First-principles data

| crystal | symmetry | system | experiment | theory | remark | result |
|---|---|---|---|---|---|---|
| ThOS | P4/nmm | - | volume 17.62 Å³/atom (100 K, diffraction) | revPBE | - | atomic volume 18.2 A^3/atom |
| Ga3NbPt12 | P4/mmm | - | - | DFT (r2SCAN) | - | number of electrons in occupied 4p states per Ga atom 2.1; occupied Ga 4p band center relative to the Fermi level -4.98 eV |
| AlCaPd | P-62m | - | - | DFT (r2SCAN) | - | ρ × λ (worst axis) 20.6 ×10⁻¹⁶ Ω m² |
| Ni3PdSe8 | C2/m | - | - | r²SCAN+rVV10 | - | absorption cross section per unit volume of a small sphere in water from 400 to 700 nm 19 μm²/μm³; absorption cross section per unit volume of a small sphere in water from 700 to 1350 nm 4.7 μm²/μm³ |
| FeSc2Zr | Cmcm | - | - | DFT (r2SCAN) | - | d(log moment)/d(log volume) 2.11; inverse volume compressibility 73.7 GPa |
| chalcopyrite CdSnAs2 | I-42d | - | Debye temperature 228 K (chalcopyrite, ceramic, calorimetric, heat capacity) | hybrid DFT (HSE06) | - | Debye temperature (ΘD) 239 K |
| B19 MoPt | - | -1% axial strain in the [001] direction | - | PET-MAD-S 1.6 (machine-learned potential) | - | atomic volume 15.0 A^3/atom |
| SrBa4O5 | C2/m | - | - | MACE-MPA-0 (machine-learned potential) | without LO-TO splitting | highest-frequency Γ mode without LO–TO splitting 332 1/cm |
| CdZn2S2Te | P3m1 | (11-20) surface, 6.1 Å film | - | r²SCAN+D3(BJ) | - | surface ionization potential 5.77 eV |
| (100) FeO6Pb2Ta surface | I4/m | film 11.2 angstroms in thickness | - | hybrid DFT (HSE06) | not the ground state | largest single-site spin moment (m_max) 4.048 μB |
| Zr2CoNiSb2 | I-42d | - | - | DFT (r2SCAN) | - | 11 component of the elastic stiffness tensor in Voigt notation 265 GPa; 12 component of the elastic stiffness tensor in Voigt notation 77.0 GPa; 13 component of the elastic stiffness tensor in Voigt notation 76.3 GPa; 33 component of the elastic stiffness tensor in Voigt notation 267 GPa; 44 component of the elastic stiffness tensor in Voigt notation 65.3 GPa; 66 component of the elastic stiffness tensor in Voigt notation 66.2 GPa |
| AsRu5V2 | Pbam | - | - | DFT (r2SCAN) | - | bulk elastic modulus 274 GPa |